Laboratory data

In the laboratory, BN (hexagonal, P63/mmc, 4 atoms per cell) shows a conventional cell volume of 36.38 Å³.
In the laboratory, GaAs (F-43m, 8 atoms per cell, 300 K, bulk) shows a conventional cell volume of 180.7 Å³.
According to lab measurements, K2ZrB2O6 (R-3m, hexagonal axes, 33 atoms per cell, diffraction) has a conventional cell volume of 423.4 Å³.
In the laboratory, TiCo2Sn (Fm-3m, Z = 4, diffraction) shows a conventional cell volume of 222.5 Å³.
In the laboratory, Cs2VF6 (trigonal K2GeF6 type, P-3m1, Z = 1) shows a conventional cell volume of 164.2 Å³.
In the laboratory, H7C4N5O2 (P21/c, 72 atoms per cell, 153 K, diffraction) shows a conventional cell volume of 665.9 Å³.
In the laboratory, IrF6 (Pnma, 28 atoms per cell, diffraction) shows a conventional cell volume of 398.3 Å³.
According to lab measurements, V2CoO6 (P-1, Z = 3, diffraction) has a conventional cell volume of 298.1 Å³.